r2SCAN+rVV10 run on 1T-ZrS2 finished: direction-averaged coefficient of linear thermal expansion (CLTE) at 300 K = 13.3 10⁻⁶/K, αL (full QHA, 300 K) = 15.0 10⁻⁶/K, mean Gruneisen coefficient γ(300 K) = 0.69, isochoric temperature derivative of pressure at 300 K = 1.1 MPa/K, relative volume increase due to zero-point motion = 0.49 % of volume, 300 K volume = 23.16 Å³ per atom; vs expt.: linear thermal expansion coefficient 11.7 10⁻⁶/K (300 to 1273 K)
DFT (r2SCAN) run on γ′-AlCu3 finished: direction-averaged coefficient of linear thermal expansion (CLTE) at 300 K = 14.4 10⁻⁶/K, mean coefficient of linear thermal expansion from 300 to 1000 K = 15.2 10⁻⁶/K, αL (full QHA, 300 K) = 15.6 10⁻⁶/K, electronic contribution to the thermal expansion coefficient = 0.1 10⁻⁶/K, mean Gruneisen coefficient γ(300 K) = 1.99, isochoric temperature derivative of pressure at 300 K = 6.4 MPa/K
DFT (r2SCAN) run on L12 Cu3Ag [Pm-3m] finished: direction-averaged coefficient of linear thermal expansion (CLTE) at 300 K = 16.9 10⁻⁶/K, mean coefficient of linear thermal expansion from 300 to 1000 K = 17.5 10⁻⁶/K, αL (full QHA, 300 K) = 19.1 10⁻⁶/K, mean Gruneisen coefficient γ(300 K) = 2.30, isochoric temperature derivative of pressure at 300 K = 7.1 MPa/K, relative volume increase due to zero-point motion = 0.56 % of volume
DFT (r2SCAN) run on BaAl2O(BO3)2 [R32] finished: direction-averaged coefficient of linear thermal expansion (CLTE) at 300 K = -2.1 10⁻⁶/K, mean coefficient of linear thermal expansion from 300 to 1000 K = -0.9 10⁻⁶/K, αL (full QHA, 300 K) = -2.3 10⁻⁶/K, mean Gruneisen coefficient γ(300 K) = -0.35, isochoric temperature derivative of pressure at 300 K = -0.60 MPa/K, relative volume increase due to zero-point motion = 0.62 % of volume
DFT (r2SCAN) run on Zn3Ni2Ge [Fd-3m, #227] finished: direction-averaged coefficient of linear thermal expansion (CLTE) at 300 K = 16.0 10⁻⁶/K, mean coefficient of linear thermal expansion from 300 to 1000 K = 16.7 10⁻⁶/K, αL (full QHA, 300 K) = 17.7 10⁻⁶/K, electronic contribution to the thermal expansion coefficient = 0.1 10⁻⁶/K, mean Gruneisen coefficient γ(300 K) = 2.16, isochoric temperature derivative of pressure at 300 K = 6.6 MPa/K
DFT (r2SCAN) run on M-type TaLuO4 finished: direction-averaged coefficient of linear thermal expansion (CLTE) at 300 K = 7.4 10⁻⁶/K, mean coefficient of linear thermal expansion from 300 to 1000 K = 8.5 10⁻⁶/K, αL (full QHA, 300 K) = 7.9 10⁻⁶/K, mean Gruneisen coefficient γ(300 K) = 1.41, isochoric temperature derivative of pressure at 300 K = 3.7 MPa/K, relative volume increase due to zero-point motion = 0.59 % of volume
DFT (r2SCAN) run on Y2BaO4 [Pnma, #62] finished: direction-averaged coefficient of linear thermal expansion (CLTE) at 300 K = 9.6 10⁻⁶/K, mean coefficient of linear thermal expansion from 300 to 1000 K = 10.6 10⁻⁶/K, αL (full QHA, 300 K) = 10.0 10⁻⁶/K, mean Gruneisen coefficient γ(300 K) = 1.55, isochoric temperature derivative of pressure at 300 K = 3.5 MPa/K, relative volume increase due to zero-point motion = 0.60 % of volume; vs expt.: linear thermal expansion coefficient 10.8 10⁻⁶/K (polycrystal, 88% dense, 300 to 1000 K, dilatometry)
DFT (r2SCAN) run on eta-Co3Mo3C finished: direction-averaged coefficient of linear thermal expansion (CLTE) at 300 K = 8.9 10⁻⁶/K, mean coefficient of linear thermal expansion from 300 to 1000 K = 9.7 10⁻⁶/K, αL (full QHA, 300 K) = 9.4 10⁻⁶/K, electronic contribution to the thermal expansion coefficient = 0.1 10⁻⁶/K, mean Gruneisen coefficient γ(300 K) = 2.14, isochoric temperature derivative of pressure at 300 K = 6.6 MPa/K